Q: What does hybrid DFT (HSE06) give for BeAl$_2$S$_4$ (beryllium aluminum sulfide) (#121)?
A: The calculated least direct gap is 3.97 eV.

Task: estimate the hybrid DFT (HSE06) result for CrPSe$_4$ (#2).
Answer: calculated least direct gap 1.69 eV

Task: estimate the hybrid DFT (HSE06) result for MgMoO$_4$ (magnesium molybdenum oxide) (#13).
Answer: calculated least direct gap 3.94 eV and calculated band gap with spin-orbit coupling 3.71 eV
Experimentally, MgMoO4 (C2/m) has an optical gap of 4.97 eV (the energy at which the edge's Urbach tails converge, from 100 to 500 K, by optical absorption, on a single crystal).

Task: estimate the hybrid DFT (HSE06) result for NaZn$_2$InTe$_4$ (sodium zinc indium telluride) (#121).
Answer: calculated least direct gap 1.84 eV, density 4.86 g/cm³ and energy above competing phases 42 meV/atom

Q: What does hybrid DFT (HSE06) give for Ba$_2$S$_3$ (barium sulfide) (#109)?
A: The calculated least direct gap is 2.60 eV and the calculated band gap with spin-orbit coupling is 2.60 eV.

Task: estimate the hybrid DFT (HSE06) result for Ag$_2$ZnSiTe$_4$ (#82).
Answer: calculated least direct gap 1.56 eV

Q: What does hybrid DFT (HSE06) give for BaLaCuS3 (Pnma)?
A: The calculated least direct gap is 1.92 eV and the calculated band gap with spin-orbit coupling is 1.91 eV.

Task: estimate the hybrid DFT (HSE06) result for CsKPdH2 (I4mm).
Answer: calculated least direct gap 2.03 eV and calculated band gap with spin-orbit coupling 1.73 eV

Task: estimate the hybrid DFT (HSE06) result for Al$_2$O$_3$ (aluminum oxide) (#9).
Answer: calculated least direct gap 5.80 eV
Experiment gives Al2O3 (hR10, R-3c) a band gap of 8.7 eV (ceramic, >99% purity).

Q: What does hybrid DFT (HSE06) give for Li$_2$NiCoF$_6$ (lithium nickel cobalt fluoride) (#146)?
A: The calculated least direct gap is 5.20 eV.

Q: What does hybrid DFT (HSE06) give for HIO3 (P212121)?
A: The calculated least direct gap is 4.53 eV, the calculated band gap with spin-orbit coupling is 4.27 eV and the calculated least direct gap with spin-orbit coupling is 4.36 eV.

Task: estimate the GW (G0W0 from r²SCAN) result for rhombohedral alite (Ca$_3$SiO$_5$).
Answer: calculated least direct gap 5.70 eV, quasiparticle weight at valence top 0.78 and quasiparticle weight at conduction bottom 0.86

Task: estimate the hybrid DFT (HSE06) result for FeAuBrCl3 (P1).
Answer: calculated least direct gap 2.61 eV and calculated band gap with spin-orbit coupling 2.35 eV

Q: What does hybrid DFT (HSE06) give for Na$_2$BeS$_2$ (sodium beryllium sulfide) (#72)?
A: The calculated least direct gap is 4.90 eV.

Q: What does hybrid DFT (HSE06) give for Cu$_2$ZnGeTe$_2$S$_2$ (#42)?
A: The calculated least direct gap is 0.45 eV, the calculated band gap with spin-orbit coupling is 0.41 eV and the calculated least direct gap with spin-orbit coupling is 0.47 eV.

Q: What does hybrid DFT (HSE06) give for ordered Bi$_2$Se$_{1.5}$S$_{1.5}$ (#160)?
A: The calculated least direct gap is 0.92 eV.